DFT results

When AgAuCs4Cu2 (space group Pmm2) is calculated with AM05 (remark: doubtful: it relaxed to a cell whose proportions differ from the given one's by over 8%), the formation energy from the elements is 0.16 eV atom⁻¹.
We ran r²SCAN on 3R-Cl2Zr and found that its atomic volume is 22.6 Å³ per atom. As measured, it has a volume of 21.33 Å³/atom (diffraction).